Calculated properties

Compound; Space group; Case; Theory; Result; observed
VZr2N3; P-3m1; -; PET-OMat-S (machine-learned potential); lowest zone-center optical phonon frequency (negative if imaginary) 134.6 cm-1; -
cooperite (PtS); -; biaxial ε∥ = -4.5%, (001) plane; PBEsol; lowest zone-center optical phonon frequency (negative if imaginary) 104.6 cm-1; -
AgTaW2; Cmm2; -; PBEsol; lowest zone-center optical phonon frequency (negative if imaginary) 18.64 cm-1; -
LiAlSi; F-43m; biaxial ε∥ = -1%, (110) plane; MACE-MPA-0 (machine-learned potential); lowest zone-center optical phonon frequency (negative if imaginary) 309.1 cm-1; -
L12 Ni3Ge; -; under an applied pressure of 12 GPa; PBEsol; lowest zone-center optical phonon frequency (negative if imaginary) 192.0 cm-1; -
NbTi5C2N2; C2; -; MACE-MPA-0 (machine-learned potential); lowest zone-center optical phonon frequency (negative if imaginary) 174.8 cm-1; -
anti-La2O3-type Mg3Sb2; -; uniaxial [11-20] strain of -1.5%; PBEsol; lowest zone-center optical phonon frequency (negative if imaginary) 75.41 cm-1; -
MgZn2Se3; I-4m2; -; PET-OMat-S (machine-learned potential); "lowest zone-center optical phonon frequency (negative if imaginary) 62.91 cm-1; lattice thermal conductivity at 300 K, averaged over x, y and z 11.65 W/m-K; κL perpendicular to c at 300 K 12.88 W/m-K; mean κ_lat of the monoisotopic crystal at T = 300 K 12.17 W/m-K"; MgZn2Se3 (alloy, P63mc): thermal conductivity = 2.287 W/(m K) (295 K, photopyroelectric calorimetry)
rock-salt SrS; Fm-3m; +3% biaxial strain in the (111) plane; PBEsol; "lowest zone-center optical phonon frequency (negative if imaginary) 166.1 cm-1; one-third of the trace of the high-frequency dielectric tensor 4.788; lattice thermal conductivity at 300 K, averaged over x, y and z 9.015 W/m-K; κL perpendicular to c at 300 K 8.791 W/m-K; c-axis component of the lattice thermal conductivity tensor at 300 K 9.463 W/m-K; mean κ_lat of the monoisotopic crystal at T = 300 K 9.069 W/m-K"; unstrained SrS (rock-salt, Fm-3m): electronic permittivity = 4.36
TaRuGe; P4/nmm; -; PBEsol; "lowest zone-center optical phonon frequency (negative if imaginary) 95.63 cm-1; 300 K lattice-scattering resistivity in the basal plane 33.60 uOhm cm; c-axis electron-phonon resistivity at 300 K 37.86 uOhm cm; λ 0.557; electron mean free path (EMFP) at 300 K 3.600 nm"; -
SiSn; Pmma; -; GFN1-xTB (tight binding); lowest zone-center optical phonon frequency (negative if imaginary) 20.12 cm-1; -
NiAs-type ScTe; -; -; r2SCAN; lowest zone-center optical phonon frequency (negative if imaginary) 119.4 cm-1; -
2H-SiC; P63mc; -; GFN1-xTB (tight binding); lowest zone-center optical phonon frequency (negative if imaginary) 232.6 cm-1; -
zinc-blende AlAs; F-43m; +1.6% uniaxial strain along [001]; PET-OMAD-S (machine-learned potential); "lowest zone-center optical phonon frequency (negative if imaginary) 346.8 cm-1; lattice thermal conductivity at 300 K, averaged over x, y and z 63.71 W/m-K; κL perpendicular to c at 300 K 62.39 W/m-K; c-axis component of the lattice thermal conductivity tensor at 300 K 66.34 W/m-K; mean κ_lat of the monoisotopic crystal at T = 300 K 63.71 W/m-K"; "unstrained AlAs (F-43m): thermal conductivity = 84 W/(m K) (bulk, approximate value), thermal conductivity = 0.8 W/(cm K), or 80 W/(m K) (300 K); unstrained AlAs (zincblende, F-43m): thermal conductivity = 0.91 W/(cm K) (300 K)"
L12 YPt3; Pm-3m; biaxial ε∥ = +1%, (001) plane; PBEsol; "lowest zone-center optical phonon frequency (negative if imaginary) 116.4 cm-1; 300 K lattice-scattering resistivity in the basal plane 14.99 uOhm cm; c-axis electron-phonon resistivity at 300 K 14.79 uOhm cm; λ 0.290; electron mean free path (EMFP) at 300 K 10.18 nm"; -
Zn5STe4; R3m; -; Stillinger-Weber (force field); lowest zone-center optical phonon frequency (negative if imaginary) 36.86 cm-1; -
MgZnSe2; P-4m2; -; PBEsol; "lowest zone-center optical phonon frequency (negative if imaginary) 70.04 cm-1; lattice thermal conductivity at 300 K, averaged over x, y and z 12.66 W/m-K; κL perpendicular to c at 300 K 13.46 W/m-K; c-axis component of the lattice thermal conductivity tensor at 300 K 11.07 W/m-K; mean κ_lat of the monoisotopic crystal at T = 300 K 13.28 W/m-K"; -
Pt2Ru2GeSi3; Pm; -; PET-OMat-S (machine-learned potential); lowest zone-center optical phonon frequency (negative if imaginary) 77.10 cm-1; -
KLaS2; R-3m; biaxial ε∥ = +1.5%, (0001) plane; PET-OMAD-S (machine-learned potential); "lowest zone-center optical phonon frequency (negative if imaginary) 86.07 cm-1; lattice thermal conductivity at 300 K, averaged over x, y and z 1.341 W/m-K; κL perpendicular to c at 300 K 1.409 W/m-K; c-axis component of the lattice thermal conductivity tensor at 300 K 1.205 W/m-K; mean κ_lat of the monoisotopic crystal at T = 300 K 1.343 W/m-K"; -
rock-salt BaS; -; biaxial ε∥ = +2.4%, (001) plane; PBE+D3(BJ); lowest zone-center optical phonon frequency (negative if imaginary) 122.5 cm-1; -
periclase (MgO); -; biaxial ε∥ = +1%, (111) plane; PBEsol; lowest zone-center optical phonon frequency (negative if imaginary) 376.8 cm-1; -
L12 LaPd3; Pm-3m; biaxial ε∥ = -2.4%, (001) plane; PET-OMAD-S (machine-learned potential); lowest zone-center optical phonon frequency (negative if imaginary) -122.4 cm-1; -
Hg2SSe; P3m1; -; LDA; lowest zone-center optical phonon frequency (negative if imaginary) 21.20 cm-1; -
WV2; Fd-3m; -; r2SCAN; "lowest zone-center optical phonon frequency (negative if imaginary) 151.8 cm-1; λ 0.316; electron mean free path (EMFP) at 300 K 9.376 nm"; -
NbMo; P21/m; -; PBEsol; "lowest zone-center optical phonon frequency (negative if imaginary) 182.6 cm-1; λ 0.315; electron mean free path (EMFP) at 300 K 13.58 nm"; -
TiRhAl2; P4/mmm; -; PBEsol; "lowest zone-center optical phonon frequency (negative if imaginary) 146.8 cm-1; 300 K lattice-scattering resistivity in the basal plane 20.91 uOhm cm; c-axis electron-phonon resistivity at 300 K 34.56 uOhm cm; λ 0.493; electron mean free path (EMFP) at 300 K 5.402 nm"; -
hcp Re; P63/mmc; +3% biaxial strain in the (10-10) plane; PET-MAD-S 1.6 (machine-learned potential); lowest zone-center optical phonon frequency (negative if imaginary) 102.9 cm-1; -
BaPb2P2; P-3m1; -; PET-OMat-S+D3(BJ) (machine-learned potential); lowest zone-center optical phonon frequency (negative if imaginary) 62.20 cm-1; -
ScAlN2; P3m1; -; PBEsol; "lowest zone-center optical phonon frequency (negative if imaginary) 114.0 cm-1; lattice thermal conductivity at 300 K, averaged over x, y and z 58.89 W/m-K; κL perpendicular to c at 300 K 70.25 W/m-K; c-axis component of the lattice thermal conductivity tensor at 300 K 36.16 W/m-K; mean κ_lat of the monoisotopic crystal at T = 300 K 58.92 W/m-K"; -
Ta2TiCN2; P-6m2; -; PET-MAD-S 1.6 (machine-learned potential); lowest zone-center optical phonon frequency (negative if imaginary) 86.57 cm-1; -
SiGe; Pmna; sheared by +1.5% between the [100] and [010] axes; PW91; lowest zone-center optical phonon frequency (negative if imaginary) 72.03 cm-1; -
OsB2; P63/mmc; -; PBE; lowest zone-center optical phonon frequency (negative if imaginary) 128.3 cm-1; -